Q: What does harmonic phonons (r²SCAN+U, with PBEsol+U's Born charges) give for VO (Pmmn)?
A: The ratio of upper to lower edge of the lowest phonon band gap (r2SCAN+U, 1 if no gap) is 1.15, the vibrational zero-point energy at the r2SCAN+U level is 64.6 meV per atom, the S_vib (298 K, r2SCAN+U) is 34.0 J/(mol K) and the phonon heat capacity at 298 K in the harmonic approximation (r2SCAN+U) is 39.2 J/(mol K).
Experimentally, VO (Fm-3m) has a standard entropy of 39 J/(mol K) (298 K, quoted from the tables of Robie) and a heat capacity of 45.5 J/(mol K) (298.15 K).

Q: What does r2SCAN meta-GGA give for Sr2NiAs2 (C2/m)?
A: The energy above the ground-state hull is 54 meV per atom, the E_coh per atom is 3.80 eV atom⁻¹, the electronic DOS g(EF) is 0.50 per eV per atom, the band-structure Sommerfeld coefficient γ_band is 5.90 mJ/(mol K²) and the mass density is 5.21 g/cm³.

Q: What does r2SCAN meta-GGA give for Ir3Ge4 (C2/m)?
A: The energy above the ground-state hull is 53 meV per atom, the E_coh per atom is 5.56 eV atom⁻¹, the electronic DOS g(EF) is 0.43 per eV per atom, the band-structure Sommerfeld coefficient γ_band is 7.14 mJ/(mol K²), the mass density is 11.72 g/cm³ and the formation energy E_f calculated with spin–orbit coupling (SOC) is -0.271 eV atom⁻¹.

Task: estimate the r2SCAN meta-GGA result for LaPdZn2In (Imm2).
Answer: energy above the ground-state hull 66 meV per atom, E_coh per atom 3.23 eV atom⁻¹, electronic DOS g(EF) 0.63 per eV per atom, band-structure Sommerfeld coefficient γ_band 7.40 mJ/(mol K²) and mass density 7.73 g/cm³

Q: What does PET-OMAD-S (machine-learned potential) give for ScAlN2 (C2/m)?
A: The lowest zone-center optical phonon frequency (negative if imaginary) is 212.3 cm⁻¹, the coefficient of linear expansion at 300 K averaged over the three principal axes is 6.341 10⁻⁶/K, the mode-averaged Grüneisen parameter at T = 300 K is 1.349, the isobaric heat capacity Cp at T = 300 K is 70.44 J/(mol K) and the standard entropy at 298.15 K is 53.96 J/(mol K).

Q: What does r2SCAN meta-GGA give for LuCuAl (P-62m)?
A: The energy above the ground-state hull is 0.0 meV per atom, the E_coh per atom is 4.43 eV atom⁻¹, the electronic DOS g(EF) is 0.54 per eV per atom, the band-structure Sommerfeld coefficient γ_band is 3.81 mJ/(mol K²) and the mass density is 8.23 g/cm³.

Task: estimate the r²SCAN+rVV10 result for La2YMgN (P4/mmm).
Answer: energy above the ground-state hull 108 meV per atom, E_coh per atom 4.64 eV atom⁻¹, electronic DOS g(EF) 0.83 per eV per atom, band-structure Sommerfeld coefficient γ_band 9.80 mJ/(mol K²) and mass density 5.16 g/cm³

Task: estimate the PET-MAD, harmonic, at constant volume, on a structure that the potential relaxed and DFT didn't result for RuInAs2 (Pmn2_1).
Answer: MLIP harmonic CV(298 K) 93.6 J/(mol K)

Task: estimate the PBEsol+DMFT result for NbMoSi2 (Imm2).
Answer: linear specific heat coefficient γ 5.608 mJ/(mol K²)

Task: estimate the r²SCAN+U result for MnNbO4 (C2/m).
Answer: vibrational contribution to the entropy at 50 K 5.4 J/(mol K), vibrational contribution to the entropy at 100 K 24.0 J/(mol K), vibrational contribution to the entropy at 200 K 70.2 J/(mol K), vibrational contribution to the entropy at 298 K 110.4 J/(mol K), vibrational contribution to the entropy at 600 K 199.2 J/(mol K) and vibrational contribution to the entropy at 1000 K 271.2 J/(mol K)

Q: What does r²SCAN+U give for layered perovskite K2NiF4?
A: The heat capacity at constant volume (50 K) is 35.7 J/(mol K), the heat capacity at constant volume (100 K) is 91.0 J/(mol K), the heat capacity at constant volume (200 K) is 140.0 J/(mol K), the heat capacity at constant volume (298 K) is 156.8 J/(mol K), the heat capacity at constant volume (600 K) is 169.4 J/(mol K) and the heat capacity at constant volume (1000 K) is 172.9 J/(mol K).

Task: estimate the r2SCAN meta-GGA result for Ti3MoIn2 (Cmmm).
Answer: energy above the ground-state hull 20 meV per atom, E_coh per atom 4.34 eV atom⁻¹, electronic DOS g(EF) 0.36 per eV per atom, band-structure Sommerfeld coefficient γ_band 5.16 mJ/(mol K²) and mass density 7.30 g/cm³

Q: What does r2SCAN meta-GGA give for Ba2Au3Zn4Ge (P-4m2)?
A: The energy above the ground-state hull is 47 meV per atom, the E_coh per atom is 2.90 eV atom⁻¹, the electronic DOS g(EF) is 0.42 per eV per atom, the band-structure Sommerfeld coefficient γ_band is 9.9 mJ/(mol K²), the mass density is 8.87 g/cm³ and the formation energy E_f calculated with spin–orbit coupling (SOC) is -0.500 eV atom⁻¹.

Task: estimate the r2SCAN meta-GGA result for Zn4P6ON12 (I-43m).
Answer: heat capacity at constant volume (50 K) 32 J/(mol K), heat capacity at constant volume (100 K) 113 J/(mol K), heat capacity at constant volume (200 K) 244 J/(mol K), heat capacity at constant volume (298 K) 338 J/(mol K), heat capacity at constant volume (600 K) 481 J/(mol K) and heat capacity at constant volume (1000 K) 536 J/(mol K)

Q: What does r2SCAN meta-GGA give for NdZnSbO (P4/nmm)?
A: The heat capacity at constant volume (50 K) is 34.4 J/(mol K), the heat capacity at constant volume (100 K) is 62.0 J/(mol K), the heat capacity at constant volume (200 K) is 83.6 J/(mol K), the heat capacity at constant volume (298 K) is 91.2 J/(mol K), the heat capacity at constant volume (600 K) is 97.6 J/(mol K) and the heat capacity at constant volume (1000 K) is 98.8 J/(mol K).

Task: estimate the r²SCAN+rVV10 result for K2CeThSe4 (P2/m).
Answer: energy above the ground-state hull 35 meV per atom, E_coh per atom 4.82 eV atom⁻¹, electronic DOS g(EF) 0.65 per eV per atom, band-structure Sommerfeld coefficient γ_band 12.16 mJ/(mol K²), mass density 5.22 g/cm³ and formation energy E_f calculated with spin–orbit coupling (SOC) -1.895 eV atom⁻¹